Formula & Space group & Method & Result & observed \\
\hline
TiCrC₂ & P6₃/mmc & r²SCAN & net magnetization 0.00 μB per atom & - \\
MgHg₃Se₂Te₂ & Cmmm & PBEsol & volume per atom 24.9 Å3/atom & - \\
K₆EuI₈ & Fm-3m & r²SCAN+rVV10 & average electron effective mass 0.36 m0 & - \\
Ba2NiZnN & P4/mmm & r²SCAN & ⟨q_Bader⟩(Ba) 1.13 e; ⟨q_Bader⟩(Ni) 0.05 e; ⟨q_Bader⟩(Zn) -0.89 e; ⟨q_Bader⟩(N) -1.41 e & - \\
Bi₅Fe₂O₁₂ & C2/m & r²SCAN & average 400–700 nm optical absorption per particle volume for a small spherical nanoparticle in water 11.8 μm² per μm³ & - \\
C₁₄H₁₄ClN₃O & P-1 & r²SCAN+rVV10 & m*h (∥ [110]) 2.0 m0; effective hole mass 2° away from the [1−10] direction 2.9 m0 & - \\
GeTe & P4/m & vdW-DF3-opt2 & volume per atom 31.2 Å3/atom & GeTe (Fm-3m): volume = 27.16 Å³/atom (diffraction) \\
CrRh₃Pt₁₂ & P4/mmm & r²SCAN + spin-orbit coupling & μ_orb of Cr (spins ∥ c) 0.114 μB; orbital magnetic moment of chromium with spins along [110] 0.138 μB & - \\